[DFT-r2SCAN] YRuB2 (yttrium ruthenium boride) (No. 62): cell volume per atom = 12.4 A^3/atom
[r2SCAN+rVV10] Sb2As2S5I2 (No. 5): cell volume per atom = 28.3 A^3/atom
[AMSET in r2SCAN] MgZn2O3 (magnesium zinc oxide) (No. 160): μe at 300 K = 222 cm2/V·s, hole mobility at 300 K = 10 cm2/V·s
[GFN1-xTB (tight binding)] In2PAs (No. 115), +1.6% equibiaxial strain in (110): min. optical phonon freq. at Γ (imag. as negative) = 36.73 cm-1
[r2SCAN+rVV10] TeSeO4 (No. 9): calculated density = 4.77 g/cm^3, signed distance to the hull of all other phases (positive above) = 61 meV/atom, E_coh = 3.66 eV per atom [measured: density 4.927 g/cm³ (X-ray diffraction)]
[TPSS] InAl2N3 (P3m1): cell volume per atom = 12.2 A^3/atom
[DFT-PBEsol] minrecordite (CaZnC2O6): mh* (harmonic average over directions) = 2.180 m_e, G_VRH = 40.35 GPa, modulus of elasticity (Hill average) = 107.0 GPa, frequency of the highest optical mode at Γ in the computed cell = 1412 cm-1, energy relative to the composition-weighted average of CaCO3 and ZnCO3 in their R-3c forms = 0.967 meV/atom, Poisson's ratio (Hill) = 0.326
[DFT-r2SCAN] intermetallic LuPd2Pb (No. 194): cell volume per atom = 20.4 A^3/atom
[DFT-r2SCAN] CaEuAs2 (calcium europium arsenide) (No. 187): calculated density = 5.22 g/cm^3, signed distance to the hull of all other phases (positive above) = 8 meV/atom, E_coh = 3.81 eV per atom, electronic DOS g(EF) = 0.82 per eV per atom
[DFT-r2SCAN] Dy2Cu2As (dysprosium copper arsenide) (No. 194): calculated density = 8.47 g/cm^3, signed distance to the hull of all other phases (positive above) = 75 meV/atom, electronic DOS g(EF) = 0.55 per eV per atom
[isotropic Eliashberg theory in PBEsol] Li2BaAg2Bi2 (R-3m): superconducting critical temperature Tc from the isotropic Eliashberg equations = 0.0 K
[BEEF-vdW] SrReO3 (strontium rhenium oxide) (No. 74): max. atomic moment = 1.14 Bohr magnetons, magnetisation μ0M = 0.00 T, energy change from FM to the most stable non-FM ordering = -290 meV per magnetic atom
[DFT-r2SCAN] LiMoSe2 (lithium molybdenum selenide) (No. 2): calculated density = 6.11 g/cm^3, E_coh = 3.97 eV per atom
[DFT-r2SCAN] Ba2TiO4 (Fmm2): E_f = -3.27 eV per atom [measured: Ba2TiO4 (P21/c): formation enthalpy -2243 kJ/mol]
[DFT-HSE06] HgTaS2 (mercury tantalum sulfide) (No. 187): theoretical bandgap energy = 0.00 eV
[DFT-r2SCAN] LiBH4 (I-42m): net magnetization = 0.00 μ_B/atom